DFT results

At the DFT (PBEsol) level, ScInN2 in Pm (+3% uniaxial strain along [100]) shows a unit-cell parameter a of 5.769 angstrom, a b-axis length of 3.219 angstrom, a lattice parameter c of 7.809 angstrom, a ρ of 6.451 g cm⁻³, a mean nearest-neighbor separation of 2.256 angstrom and a shortest bond length from N to its first coordination sphere of 2.222 angstrom. At the DFT (PBEsol) level, NaZnSb in P4/nmm (at 2 GPa) shows a unit-cell parameter a of 4.328 angstrom, a lattice parameter c of 7.233 angstrom, a ρ of 5.150 g cm⁻³, a mean nearest-neighbor separation of 2.852 angstrom, a shortest bond length from Sb to its first coordination sphere of 2.721 angstrom and a distance from antimony to the furthest atom in its first coordination sphere of 2.721 angstrom. When NaZnSb (tetragonal PbClF (Cu2Sb) type, P4/nmm) at ambient pressure is measured, a = 4.42, c = 7.478 Å (single crystal, 173 K, single-crystal X-ray diffraction). At the DFT (PBEsol) level, Pd (at 8 GPa) shows a unit-cell parameter a of 3.829 angstrom, a ρ of 12.59 g cm⁻³, a mean nearest-neighbor separation of 2.707 angstrom, a shortest bond length from Pd to its first coordination sphere of 2.707 angstrom, a distance from palladium to the furthest atom in its first coordination sphere of 2.707 angstrom and a volume strain ε_V of -3.497 %. Experiment gives Pd (Fm-3m) at ambient pressure a density of 12 g/cm³ (near STP). Experiment gives Pd (fcc, Fm-3m) at ambient pressure a = 3.89 Å (298 K). At the DFT (PBE) level, Ta4Ni2C in Fd-3m shows a unit-cell parameter a of 11.68 angstrom. Experimentally, Ta4Ni2C (Fd-3m) has a = 11.61 Å (powder). At the DFT (PBEsol) level, TaW3C4 in Pmm2 shows a unit-cell parameter a of 2.926 angstrom, a b-axis length of 5.685 angstrom and a lattice parameter c of 5.075 angstrom. According to DFT (PBE), Sr2TiPbO6 in P4/mmm has a unit-cell parameter a of 4.129 angstrom, a lattice parameter c of 8.208 angstrom, a ρ of 6.247 g cm⁻³ and a mean nearest-neighbor separation of 2.164 angstrom. According to DFT (PBEsol), Mo has a unit-cell parameter a of 3.131 angstrom, a ρ of 10.38 g cm⁻³, a mean nearest-neighbor separation of 2.712 angstrom and a mean separation ⟨d⟩ between molybdenum and its 8 closest neighbors of 2.712 angstrom. As measured, it has a = 3.15 Å (bcc, 298 K) and a density of 10220 kg/m³ (>99% pure). At the DFT (PBEsol) level, AgAlS2 in P3m1 (+0.75% uniaxial strain along [0001]) shows a unit-cell parameter a of 3.488 angstrom, a lattice parameter c of 6.808 angstrom, a ρ of 4.607 g cm⁻³, a mean nearest-neighbor separation of 2.401 angstrom, a shortest bond length from Ag to its first coordination sphere of 2.402 angstrom and a distance from silver to the furthest atom in its first coordination sphere of 2.662 angstrom. In the lab, unstrained AgAlS2 (chalcopyrite, I-42d) shows a density of 3.94 g/cm³. In the lab, unstrained AgAlS2 (P3m1) shows a = 3.5, c = 6.84 Å (diffraction).